Crystal	Space group	Theory	Cell volume per atom [A^3/atom]	experiment
In1 K1 S2	R-3m	PET-OMAD-S (machine-learned potential)	23.5	In1 K1 S2 (C2/c): volume 27.91 Å³/atom (diffraction)